Calculated properties

Ca₃Ag₂Cl₈ (C2/m, monoclinic)
functional: a calculation of Ce³⁺'s light (PBEsol ΔSCF and a learned potential's force constants)
width of each of Ce³⁺'s two emission bands at 300 K: 192 meV